Computed values

r²SCAN, at 300 K with vibrations run on B1 ZnO finished: r2SCAN volume at 300 K including vibrational effects = 9.87 Å³ per atom [lab value: ZnO (P63mc): volume 11.90 Å³/atom (293 K, diffraction)]
r²SCAN, at 300 K with vibrations run on calcium zirconium oxide Ca2Zr3O8 (C2/m, monoclinic) finished: r2SCAN volume at 300 K including vibrational effects = 14.46 Å³ per atom
r²SCAN, at 300 K with vibrations run on FeSiB (C2/m, monoclinic) finished: r2SCAN volume at 300 K including vibrational effects = 10.10 Å³ per atom
r²SCAN, at 300 K with vibrations run on calcium tantalum nitride CaTaN2 (R-3m, rhombohedral) finished: r2SCAN volume at 300 K including vibrational effects = 12.16 Å³ per atom